DFT results

[TASK] Ba2MgMoO6 (space group Fm-3m): calculated VBM–CBM gap = 2.86 eV; vs experimental value: band gap 2.7 eV (powder, diffuse reflectance)
[HSE06 hybrid DFT] Sc2InN3 (space group C2/m): calculated VBM–CBM gap = 1.94 eV
[r2SCAN+D3(BJ)] tungstenite (WS2) (space group P63/mmc): lowest zone-center optical phonon frequency (negative if imaginary) = 25.79 cm-1
[HSE06 hybrid DFT] CuAg3Cd2Ge2S2Te6 (space group P1), under 8 GPa: calculated lowest direct bandgap = 1.359 eV